DFT results

We ran DFT (r2SCAN) on Ba₃Al₁₁ (Immm) and found that its unscreened free-carrier plasma energy ħω_p is 3.77 eV, its minimum unscreened ħω_p over polarizations is 3.23 eV, its energy of the lowest plasmon mode is 11.93 eV, its negative of the ratio of the real to the imaginary part of the permittivity at 633 nm is 0.19, its solar absorptance of an opaque sample is 35 % and its T_vis of a 10 nm film is 16 %.
When the V_Al defect in GaAl₂As₃ (Cc) (4a site at (0.5, 0.08, 0.5)) is calculated with r²SCAN with HSE06 band edges (remark: further charges may be stable), the number of unpaired electrons (q = +1) is 0.00, the number of unpaired electrons (q = -1) is 2, the number of unpaired electrons (q = -2) is 1 and the number of unpaired electrons (q = -3) is 0.00.
We ran rev-vdW-DF2 on ZnAl2Se4 (R-3m) and found that its theoretical band gap Eg is 0.8 eV. Experiment gives ZnAl2Se4 (I-4) a band gap of 3.52 eV (13 K, optical energy gap).
We ran DFT (r2SCAN) on MnAl₅ (P6̄2m) and found that its total magnetic moment per atom is 0.0 μ_B/atom.
We ran r²SCAN + spin-orbit coupling on K₃Al₄(PO₄)₂F₉ (P2₁/m) and found that its valence-band spin splitting is 0.00 meV, its k-linear spin-splitting coefficient of the valence band is 0.00 eV Å, its conduction-band spin splitting Δc is 0.00 meV and its k-linear conduction-band spin-splitting coefficient is 0.00 eV Å.
We ran DFT (r2SCAN) on Ta₆WRu₅ (Immm) and found that its small-sphere absorption in water over the 400–700 nm range is 8.0 μm²/μm³ and its small-sphere absorption in water over the 700–1350 nm range is 5.0 μm²/μm³.
When AgSnSeF (P4/nmm) is calculated with DFT (r2SCAN), the density is 6.90 g/cm³.
When the Nᵢ defect in anosovite-type Ta₃N₅ is calculated with hybrid DFT (HSE06), the trap level Et − Ev (+/0) is 1.15 eV, the trap depth Ec − Et (+/0) is 1.09 eV, the trap level Et − Ev (0/-) is 2.11 eV and the trap depth Ec − Et (0/-) is 0.12 eV.